Task: estimate the r²SCAN+U result for Mo10MgAg6O33 (space group #1).
Answer: E_f -1.65 eV/atom

Q: What does r²SCAN+rVV10 give for SnGeS2 (space group #14) (superlattice with 2/2 periodicity)?
A: The E_f is -0.44 eV/atom.

Q: What does r2SCAN meta-GGA give for PdNiAs6 (space group #12)?
A: The E_f is -0.20 eV/atom.

Q: What does r2SCAN meta-GGA give for Ti8Si (space group #139)?
A: The E_f is -0.16 eV/atom.

Task: estimate the r²SCAN+U result for Ta4Cu2O11 (space group #15).
Answer: E_f -2.71 eV/atom

Q: What does r²SCAN+rVV10 give for chalcopyrite CuInS2 (space group I-42d)?
A: The E_f is -0.64 eV/atom.
Experimentally, it has a formation enthalpy of -221.7 kJ/mol.

Task: estimate the r2SCAN meta-GGA result for Ti2SiP3 (space group #115).
Answer: E_f -0.82 eV/atom

Task: estimate the r2SCAN meta-GGA result for Ni2Sm2Si2Br (space group #115).
Answer: E_f -1.06 eV/atom

Task: estimate the r2SCAN meta-GGA result for CeLiKO3 (space group #11).
Answer: E_f -2.71 eV/atom

Task: estimate the MACE-MPA-0 (machine-learned potential) result for MgH2CdO2Cl2 (space group #156).
Answer: E_f -1.59 eV/atom

Q: What does r2SCAN meta-GGA give for Pd4Zr3Ge2Si2 (space group #71)?
A: The E_f is -0.89 eV/atom.

Task: estimate the PET-MAD-S 1.6+D3(BJ) (machine-learned potential) result for CdMgSi2As4 (space group #82).
Answer: E_f -0.30 eV/atom

Q: What does r²SCAN+rVV10 give for AuMnBa2Te2F3 (space group #12)?
A: The E_f is -2.41 eV/atom.

Task: estimate the rev-vdW-DF2 result for AuLa (space group #62).
Answer: E_f -0.85 eV/atom

Task: estimate the r2SCAN meta-GGA result for Sn18Zr30MgSi5 (space group #166).
Answer: E_f -0.73 eV/atom

Task: estimate the r²SCAN+rVV10 result for Ag2YSi2 (space group #139).
Answer: E_f -0.44 eV/atom

Q: What does r²SCAN+rVV10 give for Bi2Ba5Te2 (space group #63)?
A: The E_f is -1.54 eV/atom.

Q: What does r2SCAN meta-GGA give for AgCuHf4 (space group #123)?
A: The E_f is -0.13 eV/atom.

Task: estimate the r2SCAN meta-GGA result for Ag6GeF12 (space group #148).
Answer: E_f -1.64 eV/atom

Q: What does r²SCAN+D4 give for Y2GeBr2 (space group R-3m)?
A: The E_f is -1.70 eV/atom.

Task: estimate the r2SCAN meta-GGA result for Hg3Bi2S2Cl8 (space group #12).
Answer: E_f -0.89 eV/atom

Q: What does SOGGA give for Au2PdMg4 (space group #166)?
A: The E_f is -0.54 eV/atom.

Task: estimate the r2SCAN meta-GGA result for BaCu4O4 (space group P4/nbm).
Answer: E_f -1.11 eV/atom

Task: estimate the r2SCAN meta-GGA result for SrHgF5 (space group C2/c).
Answer: E_f -2.48 eV/atom

Task: estimate the r2SCAN meta-GGA result for CoMnAs (space group #189).
Answer: E_f -0.28 eV/atom

Q: What does r²SCAN+rVV10 give for Cd2Ge2As3P (space group #5)?
A: The E_f is -0.14 eV/atom.

Q: What does DFT (PBEsol) give for Al2CuAg (space group #47)?
A: The E_f is -0.10 eV/atom.

Q: What does DFT (PBEsol) give for Ru3Ti2P2 (space group #160)?
A: The E_f is -0.76 eV/atom.

Q: What does TM give for C12H16NiO2Se8 (space group #2) (remark: doubtful: it includes the strain energy of another functional's geometry)?
A: The E_f is -0.03 eV/atom.

Q: What does r2SCAN meta-GGA give for Zn3Pt4Ti2 (space group #12)?
A: The E_f is -0.79 eV/atom.

Task: estimate the r2SCAN meta-GGA result for Ga2In2Te3S (space group #63).
Answer: E_f -0.42 eV/atom

Task: estimate the r2SCAN meta-GGA result for Zr2ON2 (space group P1).
Answer: E_f -2.40 eV/atom